DFT results

* Na₂CoH₅ (#123): DFT (r2SCAN) volume 10.2 Å3/atom
* KNa₂BP₂ (#139): r2SCAN+rVV10 volume 25.3 Å3/atom
* strontium iodide (#225): RPBE volume 46.8 Å3/atom [measured: SrI2 (Pbca): volume = 41.18 Å³/atom (diffraction)]
* CuRhSe₂ (#156): DFT (r2SCAN) volume 18.7 Å3/atom